ordered NbSe₀.₅S₀.₅ in No. 8, (001) plane strained biaxially by -1%; PET-MAD-S 1.6 (machine-learned potential); V/N: 16.6 A^3/atom
LiErW2O8 in P2/c; DFT-r2SCAN; V/N: 12.0 A^3/atom
V₃GeCN in No. 164; DFT-r2SCAN; V/N: 10.9 A^3/atom
Ca5Ni3 in I4/mcm; revTPSS; V/N: 24.2 A^3/atom
Co3Ta2Se8 in Pbam; DFT-r2SCAN; V/N: 21.6 A^3/atom
theta-Al₁₃Fe₄ in No. 12; optB88-vdW; V/N: 14.3 A^3/atom
C₈H₂₀AuF₆N₄P in No. 12, at a pressure of 2 GPa; rVV10; V/N: 8.3 A^3/atom; vs measured: C8H20AuF6N4P (C2/m) at ambient pressure: volume 9.40 Å³/atom (90 K, diffraction)
CdN₂H₆I₂ in No. 12; r²SCAN+rVV10; V/N: 15.8 A^3/atom
Al₃PdZr₃Ge₂ in No. 189; PET-OMat-S (machine-learned potential); V/N: 17.7 A^3/atom
Zn₂Mg₂S₃Te in No. 160; SevenNet-l3i5 (machine-learned potential); V/N: 24.0 A^3/atom
Ga₃CuSc₂ in No. 156; DFT-r2SCAN; V/N: 17.2 A^3/atom
SnPdZr₄ in No. 124; DFT-r2SCAN; V/N: 21.7 A^3/atom
Sr4Ni3AuIn4 in Pm; DFT-r2SCAN; V/N: 24.1 A^3/atom
TiHf₂S₂Se₄ in No. 156, (0001) plane strained biaxially by -4.5%; r²SCAN+D3(BJ); V/N: 21.6 A^3/atom
UCuLiTe₃ in No. 11; r²SCAN+rVV10; V/N: 26.1 A^3/atom
Sn₃In₅Cu₄ in No. 121; DFT-r2SCAN; V/N: 21.2 A^3/atom
Al₆CuCoPt₄ in No. 139, (001) plane strained biaxially by +0.5%; DFT-PBEsol; V/N: 13.6 A^3/atom
Nb₂ScGeC in No. 63; DFT-PBEsol; V/N: 15.0 A^3/atom
InBNP in R3m, at 15 GPa; DFT-PBEsol; V/N: 12.5 A^3/atom
MoNb₂S₂Se₄ in No. 156, ε_[11-20] = +1.2%, uniaxial; rev-vdW-DF2; V/N: 21.3 A^3/atom
La3Y3InGa2Ge3 in C2, -3% biaxial strain in the (001) plane; HISS; V/N: 25.0 A^3/atom
SnSi5C3Ge3 in P3m1; rSCAN; V/N: 15.7 A^3/atom
La3Ir0.625Nb0.375O7 in Cmcm, random alloy; DFT-r2SCAN; V/N: 14.8 A^3/atom
CaCuSnS2 in P4/nmm; DFT-r2SCAN; V/N: 21.9 A^3/atom
Ca4LaO(BO3)3 in Cm; optB86b-vdW; V/N: 12.9 A^3/atom; vs measured: volume 13.01 Å³/atom (diffraction)
YFeSn3 in Cmmm; DFT-r2SCAN; V/N: 24.1 A^3/atom
Mg3SnTe4 in I-42m; PET-OMAD-S (machine-learned potential); V/N: 36.1 A^3/atom
ScY₅C₄ in No. 12; DFT-PBEsol; V/N: 19.5 A^3/atom
ZnMg₂N₂ in No. 12; DFT-PBEsol; V/N: 13.2 A^3/atom
AlGePo in No. 166; DFT-HSE06; V/N: 30.9 A^3/atom
Cd₂BiAg₃O₆ in No. 12; DFT-r2SCAN; V/N: 15.7 A^3/atom
BaZn2MgSi2O8 in P-3; DFT-HSE06; V/N: 11.7 A^3/atom